Simulation summary

crystal & symmetry & system & experiment & method & result \\
\hline
zincblende ZnSe & F-43m, No. 216 & - & electron mass 0.17 m_e (zincblende, 300 K, density-of-states) & DFT-LDA & effective mass of electrons 0.09 m₀ \\
NiVSe2 & P2/c & - & - & r2SCAN meta-GGA & largest local moment 2.24 μB; saturation magnetization 0.00 T \\
c-BAs & - & biaxially strained by +3% in the (001) plane & unstrained BAs (zinc blende, F-43m): smallest direct gap 4.12 eV (300 K, spectroscopic ellipsometry) & HSE06 hybrid DFT & calculated lowest direct bandgap 3.633 eV \\
NbIrSi & F-43m, No. 216 & - & - & DFT (PBE) & net magnetization 0.00 μB per atom \\
B1 ScSb & - & - & - & r2SCAN+rVV10 & net magnetization 0.00 μB per atom \\
WMoSSe3 & Cm, No. 8 & - & - & PBE+D3(BJ) & ε(0) 13.9 \\
chalcopyrite Ga2AsP & - & start: r²SCAN & GaP0.5As0.5 (alloy, F-43m): smallest direct gap 2.04 eV (polycrystal, 1e+17 carriers per cm³, 300 K, electroreflectance) & G0W0 from r2SCAN & minimum direct G0W0 band gap (r2SCAN starting point) 2.14 eV; energy difference between the lowest direct and fundamental quasiparticle gaps (G₀W₀, r²SCAN starting point) 0.00 eV \\
BaSrHfGeO6 & Pmmm, No. 47 & - & - & r2SCAN+rVV10 & calculated density 7.48 g/cm3; formation energy with respect to competing phases 45 meV/atom; E_coh per atom 6.31 eV atom⁻¹ \\